Computed values

compound & space group & system & theory & remark & result & experimental value \\
\hline
C$_{32}$H$_{34}$N$_{2}$O$_{2}$S$_{2}$ & P$\bar{1}$ & - & r²SCAN+D3(BJ) & doubtful: two programs disagree under rVV10 & unit-cell edge length c 15.84 Å & a = 5.055, b = 8.317, c = 16.473 Å (single crystal, 173 K, single-crystal X-ray diffraction, on the paper's own axes) \\
rock-salt InP & Fm-3m & +0.5% biaxial strain in the (110) plane & CHGNet 0.3.0 (machine-learned potential) & - & energy relative to the unstrained structure 0.342 meV atom⁻¹; average of the two in-plane principal stresses (tension taken as positive) 0.534 GPa & - \\
FeSi$_{4}$As$_{4}$ & P1 & - & r2SCAN meta-GGA & - & elastic shear modulus 81.2 GPa; E-modulus 191 GPa; Poisson's ratio 0.18; ρ 4.81 g/cm3; bulk modulus (K) 99.4 GPa; universal anisotropy 0.37 & - \\
ZnBaSb$_{2}$ & I4/mmm & - & r²SCAN+rVV10 & - & barium 5d density of states at the Fermi energy per eV per barium atom 0.13; zinc 3d density of states at the Fermi energy per eV per zinc atom 0.001; antimony 5s density of states at the Fermi energy per eV per antimony atom 0.011; antimony 5p density of states at the Fermi energy per eV per antimony atom 0.16 & - \\
Al$_{2}$Mg$_{2}$Ba$_{2}$Li$_{2}$GeSiN$_{8}$ & P$\bar{4}$ & gap: HSE06, wavelength: 589, thickness: 500 & an independent-particle absorption spectrum (r²SCAN, shifted to HSE06's gap) & - & theoretical energy of the absorption threshold above the fundamental gap 0.34 eV; refractive index at 589 nm 2.22; birefringence at 589 nm 0.041 & - \\
Hg2H2F7 & P-1 & - & r²SCAN+rVV10 & - & formation enthalpy -1.51 eV per atom & - \\
In (101)–1L-GeSe interface & - & - & r²SCAN+rVV10 & - & ideal work of separation (unrelaxed) 0.544 J/m2; monolayer–substrate separation 3.13 Å; contact work function 3.93 eV; shift of the vacuum level caused by the 2D overlayer 0.208 eV & - \\
Pd2Cu3Zn3 & Pmmm & - & r2SCAN meta-GGA & - & interband ε$_{2}$ at 3 eV 7.7; interband ε$_{2}$ at 5 eV 6.5 & - \\